Computed values

HSE06 gives potassium trichlorostannate (KSnCl₃) (R3c) a theoretical E_gap of 2.86 eV.
r2SCAN+rVV10 gives BaCoRuP2 (I-4m2) a mass density of 6.41 g/cc, an energy relative to competing phases of 5 meV atom⁻¹, an E_coh of 5.17 eV/atom and a N(EF) of 0.33 per eV per atom.
PBEsol predicts that Ca2ThS3 (P-3m1) has a net magnetization of 0.00 μB per atom.
PBEsol predicts that a nanosheet of indium monoselenide (InSe) has a CBM depth below vacuum of 4.21 eV.
LDA predicts that boron nitride (BN) (P6̄m2) (under uniaxial strain of +3% in the [112̄0] direction) has a softest optical mode frequency at q = 0 (negative if unstable) of 51.04 1/cm.
r2SCAN predicts that WAsSe (C2/m) has an atomic volume of 19.9 Å3/atom.
PBEsol predicts that Mo2PtCu (P4mm) has an atomic volume of 14.4 Å3/atom.
HSE06@PBE predicts that 8H-ZnS (P63mc) (-2% biaxial strain in the (0001) plane) has a theoretical E_gap of 3.45 eV. As measured, unstrained ZnS (8H, P63mc) has a band gap of 3.83 eV.
r2SCAN predicts that SrAg2Cl4 (I422) has a net magnetization of 0.00 μB per atom.
PBEsol predicts that O3-lithium cobalt oxide (at 3 GPa) has an atomic volume of 7.8 Å3/atom. When LiCoO2 (R-3m) at ambient pressure is measured, the volume is 8.04 Å³/atom (298 K, diffraction).
PBE gives chalcopyrite silver gallium sulfide a mass density of 4.53 g/cc, an energy relative to competing phases of -73 meV atom⁻¹ and an E_coh of 3.34 eV/atom. Measurements on it find a density of 4.72 g/cm³ (chalcopyrite, X-ray).
r2SCAN+rVV10 gives 2H-SnS2 (P-3m1) (+0.75% biaxial strain in the (0001) plane) an atomic volume of 23.2 Å3/atom.
r2SCAN+U predicts that Li₃Cr₃V₄O₁₀ (C2/m) has a net magnetization of 0.15 μB per atom.
PBE+U predicts that manganese metavanadate (MnV₂O₆) (I4/mmm) has a maximum magnetic moment on an individual atom of 4.02 μB, a magnetisation μ0M of 0.00 T and an energy of the lowest non-ferromagnetic order relative to the ferromagnetic state of -3 meV per magnetic atom.
r2SCAN gives kesterite copper cadmium germanium sulfide a mass density of 4.61 g/cc, an energy relative to competing phases of 14 meV atom⁻¹ and an E_coh of 3.58 eV/atom. In experiments on Cu2CdGeS4 (orthorhombic, Pmn21), the density is 4.6 g/cm³ (from X-ray cell).
PBEsol gives cuprite (cuprous oxide) (ε_biax = -1% in the (001) plane) a softest optical mode frequency at q = 0 (negative if unstable) of 64.58 1/cm.
r2SCAN gives YZr₃Si₄ (Pmma) a formation enthalpy of -0.92 eV/atom.
r2SCAN predicts that SrHfO₂ (R3m) (remark: doubtful) has a reciprocal of the direction-averaged inverse hole effective mass of 1.592 m₀.
r2SCAN predicts that Rb₂HgF₆ (I4/mmm) has a mass density of 3.59 g/cc and an E_coh of 2.75 eV/atom.
PBEsol predicts that In2YAlN4 (P3m1) has a conduction-band effective mass of 0.14 m₀.
r2SCAN gives BaCl₃ (P2₁/m) a net magnetization of 0.25 μB per atom.
PET-OMAD-S (machine-learned potential) gives L12 Ag₃Mg (Pm3̄m) a VRH shear modulus G of 36.59 GPa, a Hill Young's modulus EH of 96.59 GPa, a C11 of 120.8 GPa, a C12 of 73.57 GPa, a C44 of 49.05 GPa and a VRH Poisson's ratio of 0.320.
PBEsol predicts that ordered Ga₀.₅Al₀.₅N (P3m1) (ε_biax = +2% in the (0001) plane) has a softest optical mode frequency at q = 0 (negative if unstable) of 186.6 1/cm, an average κL at 300 K of 138.0 W m-1 K-1, a lattice contribution to the thermal conductivity normal to the c axis at 300 K of 155.2 W m-1 K-1, a lattice thermal conductivity parallel to c (300 K) of 103.5 W m-1 K-1 and a directionally averaged lattice thermal conductivity at 300 K without isotope scattering of 145.3 W m-1 K-1.
MACE-MPA-0 (machine-learned potential) gives Zr2Te3 (R-3) (+1.5% uniaxial strain along [0001], other dimensions held) a strain-induced change in total energy of 1.634 meV atom⁻¹ and an axial stress under uniaxial loading (tensile positive) of 1.190 GPa.